Simulation summary

## LiSi<sub>2</sub>N<sub>3</sub> (Cmc2<sub>1</sub>)
HSE06 results
calculated lowest direct bandgap: 6.97 eV
calculated electronic band gap E<sub>g</sub> with SOC included: 6.50 eV
experiment: band gap = 6.4 eV (powder)

## BaB<sub>2</sub>S<sub>4</sub> (R-3)
HSE06 results
calculated lowest direct bandgap: 3.92 eV
calculated electronic band gap E<sub>g</sub> with SOC included: 3.88 eV

## NdSeF (P4/nmm)
HSE06 results
remark: 4f levels left out
calculated lowest direct bandgap: 1.75 eV

## CaMg<sub>2</sub>OsH<sub>8</sub> (P-3m1)
HSE06 results
calculated lowest direct bandgap: 4.68 eV
calculated electronic band gap E<sub>g</sub> with SOC included: 4.10 eV
calculated E<sub>g</sub>^dir (with SOC): 4.54 eV

## Na<sub>2</sub>Al<sub>2</sub>Te<sub>3</sub>S (C2)
HSE06 results
calculated lowest direct bandgap: 3.29 eV
calculated electronic band gap E<sub>g</sub> with SOC included: 3.15 eV
calculated E<sub>g</sub>^dir (with SOC): 3.15 eV

## AgSc(CO<sub>3</sub>)<sub>2</sub> (C2/c)
HSE06 results
calculated lowest direct bandgap: 4.94 eV
calculated electronic band gap E<sub>g</sub> with SOC included: 4.91 eV

## rubidium calcium fluoride (RbCaF<sub>3</sub>) (Pm-3m)
HSE06 results
calculated lowest direct bandgap: 8.82 eV
calculated electronic band gap E<sub>g</sub> with SOC included: 8.67 eV
experiment: band gap = 10.8 eV (perovskite, impurity luminescence excitation spectrum), band gap = 10.9 eV

## ScSbSe3 (P21/m)
HSE06 results
calculated lowest direct bandgap: 1.49 eV